The first ionization energy is 5.14 eV for Na, 7.46 eV for Rh, 5.28 eV for Ra, 7.34 eV for Sn, 7.73 eV for Cu and 9.01 eV for Te.